Computed values

Formula  Space group  Case  Functional  Remark  Result  measured
Ti2VZnN  P4/mmm  -  r2SCAN meta-GGA  -  ε_1 at 633 nm 4.8; imaginary part of the dielectric function at 633 nm 23  -
OsGaSrO6  P312  -  r2SCAN meta-GGA  -  basal-plane hole effective mass 2.0 m_e; hole effective mass along the c axis 3.3 m_e  -
AlZn3La2Ge4  P-4m2  -  r2SCAN meta-GGA  -  unscreened free-electron (Drude) plasma energy 4.91 eV; smallest principal Drude plasma energy ħω_p 1.72 eV; lowest plasmon frequency 14.10 eV; plasmonic figure of merit −ε′/ε″ at 633 nm 0.02; solar energy absorption of an opaque layer 37 %; luminous transmittance of a 10 nm thick film 17 %  -
SrHBr3  Pna21  -  r2SCAN+rVV10  -  H–Br nearest-neighbor distance 1.50 Å; Sr–Br nearest-neighbor distance 3.06 Å  -
amorphous Zr55Nb25Al20 oxide  -  -  r2SCAN+rVV10  a learned potential made the glass; this method failed its lab check; its conductivities tend to be low  κ_AF at 100 K 0.468 W/m-K; κ_AF at 150 K 0.673 W/m-K; κ_AF at 200 K 0.823 W/m-K; κ_AF at 250 K 0.930 W/m-K; κ_AF at 400 K 1.10 W/m-K; κ_AF at 500 K 1.16 W/m-K  -
MnPdAs  P-62m  -  r2SCAN meta-GGA  -  average volume per atom 16.1 Å³/atom  -
filled skutterudite Fe4CeP12  -  substitutional S impurity at the P site (SP), in the growth that favours it most  r2SCAN with HSE06 band edges  further charges may be stable  defect formation energy at mid-gap 1.17 eV  -
Zr9YO20  P1  -  r2SCAN meta-GGA  -  Y-site V_zz 3.40 ×10²¹ V/m²; Y-site field-gradient asymmetry parameter 0.78  -
AlTe  Fm-3m  -  DFT-LDA  -  mean density of states in a window of roughly ±0.4 eV centred on E_F 0.371 states/eV per atom  -
ζ-Mn2N  Pbcn  -  r2SCAN meta-GGA  -  chroma 1; lightness in CIE L*a*b* colour space 72; color coordinate a* 0.00; CIE b* 0.0; smallest eigenvalue of the plasma frequency tensor 1.14 eV; intermediate principal plasma energy normalized to the largest 0.88  -
Sc on Si(001)  -  -  r2SCAN with HSE06 band edges  -  n-type Schottky barrier height 0.184 eV; p-type Schottky barrier height 0.935 eV  Sc on Si: Schottky barrier for electrons 0.3 eV (lightly doped n-type, diode saturation current); Sc on Si (amorphous, a-Si:H): Schottky barrier for holes 0.97 eV (film, hydrogenated amorphous Si, p-type, no intentional insulating layer, dark I-V)
zircon-type YAsO4  -  -  r2SCAN meta-GGA  -  As–O nearest-neighbor distance 1.69 Å; Y–O nearest-neighbor distance 2.30 Å  -
Y2IrPtAl4  Amm2  -  r2SCAN meta-GGA  -  Drude plasma frequency 3.90 eV; square root of the mean-square Fermi velocity 4.51 ×10⁵ m/s; resistivity–mean free path product (ρλ) 16.1 ×10⁻¹⁶ Ω m²; lowest plasma frequency ω_p 3.11 eV; ω_p,max 4.78 eV; product of bulk resistivity and mean free path (ρ_0λ) along the optimal axis 11.2 ×10⁻¹⁶ Ω m²  -
LaCm2N3  C2/m  -  r2SCAN meta-GGA  -  nearest-neighbour distance d(Cm–N) 2.50 Å; La–N nearest-neighbor distance 2.61 Å  -
Ca3Sr4Ba2  C2/m  -  r2SCAN meta-GGA  -  Ba-site field-gradient asymmetry parameter 0.23  -
Cr2MgAgO8  C2/m  -  r2SCAN meta-GGA  -  effective mass of holes at 6° to the bc-plane normal 5.1 m_e; valence-band hole effective mass at an angle of 6° to c 12 m_e; effective mass of holes in the b direction 38 m_e  -
PaCu2Tl3S6  C2/m  -  r2SCAN+rVV10  -  calculated energy gap including spin-orbit interaction 0.00 eV  -
SnO  Pca21  -  r2SCAN+rVV10  -  average volume per atom 19.0 Å³/atom  SnO (P4/nmm): volume 18.13 Å³/atom (296 K, diffraction)
In3AsTe3  Cm  -  r2SCAN + spin-orbit coupling  The undoped crystal's own electrons and holes change the coefficient by 10 μV/K or more up to 10¹⁸ per cm³ at 300 K, up to 10¹⁹ at 600 K and up to 10²⁰ at 900 K, and the second set's often at heavier doping and lower temperature too. Those values, of which some even have their sign reversed, hang on the gap, and on giving electrons and holes the same relaxation time. r2SCAN usually makes a gap too narrow. HSE06 gives these bands a gap of 0.37 eV  intrinsic conductivity per unit relaxation time (σ/τ) along the best-conducting principal axis at T = 300 K 0.27 ×10¹⁸ per Ω m s; intrinsic conductivity per unit relaxation time (σ/τ) along the best-conducting principal axis at T = 600 K 1.4 ×10¹⁸ per Ω m s; intrinsic conductivity per unit relaxation time (σ/τ) along the best-conducting principal axis at T = 900 K 3.2 ×10¹⁸ per Ω m s; undoped electrical conductivity over relaxation time along the second principal axis at 300 K 0.13 ×10¹⁸ per Ω m s; undoped electrical conductivity over relaxation time along the second principal axis at 600 K 0.88 ×10¹⁸ per Ω m s; undoped electrical conductivity over relaxation time along the second principal axis at 900 K 2.1 ×10¹⁸ per Ω m s  -
Al4CdAs4Se  R3m  -  HSE06+D3  -  calculated bandgap 2.18 eV  -
La2PtSe  R-3m  -  r2SCAN+rVV10  -  ρλ figure of merit along the worst transport axis 70.8 ×10⁻¹⁶ Ω m²  -
SrTa2O11P2  R-3m  mobile holes (h⁺)  r2SCAN + spin-orbit coupling  -  Seebeck coefficient at 300 K and a carrier concentration of 1e+18 cm⁻³ 748 μV/K; Seebeck coefficient at 300 K and a carrier concentration of 1e+19 cm⁻³ 550 μV/K; Seebeck coefficient at 300 K and a carrier concentration of 1e+20 cm⁻³ 352 μV/K; Seebeck coefficient at 300 K and a carrier concentration of 1e+21 cm⁻³ 153 μV/K  -
BiSbSTe2  P1  neutral missing Sb atom (VSb) (6-fold site), 30-atom cell  rev-vdW-DF2  doubtful  net spin magnetic moment per cell 0.436 μB; largest on-site spin moment 0.092 μB  -
NpOCl  R-3m  -  r2SCAN+rVV10 shifted to the HSE06 gap  -  n_o(589 nm) 2.43; refractive index along the c axis at 589 nm 2.15  -
In5Y3O12  Ia-3d  -  r2SCAN meta-GGA  -  one-dimensional r.m.s. amplitude of vibration of yttrium atoms at 298 K 0.075 Å; one-dimensional r.m.s. amplitude of vibration of indium atoms at 298 K 0.074 Å; one-dimensional r.m.s. amplitude of vibration of oxygen atoms at 298 K 0.089 Å  -
La4RuPd  C2/c  -  r2SCAN meta-GGA  -  ρλ figure of merit along the worst transport axis 32.9 ×10⁻¹⁶ Ω m²; transport spin polarization -5 %  -
DyPm2Rb3Te6  C2/m  -  r2SCAN+rVV10 shifted to the HSE06 gap  -  refractive index n (λ → ∞) 2.48; ion-clamped dielectric constant 6.15; refractive index n (λ = 589 nm) 2.79; long-wavelength Δn 0.165; Δn at 589 nm 0.306; direct absorption onset at α = 1 μm⁻¹ 2.74 eV  -
Ag2CaSrP2  P-3m1  -  r2SCAN meta-GGA  -  one-dimensional r.m.s. amplitude of vibration of strontium atoms at 0 K 0.044 Å; one-dimensional r.m.s. amplitude of vibration of calcium atoms at 0 K 0.054 Å; one-dimensional r.m.s. amplitude of vibration of silver atoms at 0 K 0.044 Å; one-dimensional r.m.s. amplitude of vibration of phosphorus atoms at 0 K 0.055 Å  -
La4Sb2PN2  C2/m  -  r2SCAN+rVV10  -  unscreened free-electron (Drude) plasma energy 1.85 eV; smallest principal Drude plasma energy ħω_p 0.76 eV; lowest plasmon frequency 12.27 eV; solar energy absorption of an opaque layer 70 %; luminous transmittance of a 10 nm thick film 59 %; hyperbolic bandwidth 0.56 eV  -
HfZrO4  P-1  -  GW (G0W0 from r2SCAN)  -  calculated bandgap 5.81 eV  -
HgZr2I4  C2/m  -  r2SCAN meta-GGA  -  band gap E_g neglecting spin-orbit coupling (r2SCAN) 0.36 eV  -
AuPd6Fe2  Fmmm  spins alternating (010) planes  r2SCAN-L  -  net magnetization 0.00 Bohr magnetons per atom  -